Simulation summary

r²SCAN run on Ca1 Pt9 Sr2 in R-3m finished: Pt–Pt nearest-neighbor distance = 2.67 Å, d_NN(Sr–Pt) = 3.13 Å, d_NN(Ca–Pt) = 3.14 Å
r2SCAN with HSE06 band edges run on Ba3(PO4)2 in R-3m, Ba vacancy, site 6c at 0 0 0.21 finished: N_unpaired (q = -1) = 1, N_unpaired (q = -2) = 0.00
r2SCAN+rVV10 run on Cd2 Mg1 Te3 in Cc finished: min. optical phonon freq. (Γ point) = 29 1/cm, highest optical phonon frequency for q → 0 including the nonanalytic term = 266 1/cm, average frequency ω_avg of the polar lattice vibrations = 136 1/cm
HSE06 run on As3 S4 Si3 W2 in P-6 finished: theoretical VBM–CBM gap = 1.50 eV
HSE06 run on WSn2PtS8 in P2/m finished: average DOS within approximately ±0.4 eV of the Fermi level = 0.158 states/eV per atom
r2SCAN+rVV10 run on K2Ca3I8 in C2/m finished: enthalpy of formation = -1.78 eV/atom
PBEsol run on C1 Hf2 N1 Ta1 in R3m finished: cell volume per atom = 13.4 Å3/atom
GW (G0W0 from r2SCAN) run on Ag4 Ge2 Hg1 Te7 in Cc finished: theoretical VBM–CBM gap = 0.56 eV
r²SCAN run on scheelite-type CaCrO4 finished: electron effective mass = 2.60 mₑ
r²SCAN run on Ni3 Sn4 in C2/m finished: shear modulus of elasticity = 55.4 GPa, Young's modulus of elasticity = 143 GPa, lateral contraction ratio ν = 0.29, ρ_calc = 8.71 g/cm³, bulk modulus under hydrostatic loading = 112 GPa, universal anisotropy = 0.38 [expt.: shear modulus = 45 GPa, Young's modulus = 133.3 GPa (monoclinic), Poisson's ratio = 0.33 (static compression test), density = 8.64 g/cm³]
r2SCAN+rVV10 run on C4H10CdCl4F6N2 in C2/c finished: theoretical smallest valence-to-conduction band separation at the same k-point = 4.38 eV
PBEsol run on BaIn2Te2Se2 in C2 (remark: doubtful) finished: electron effective mass = 0.29 mₑ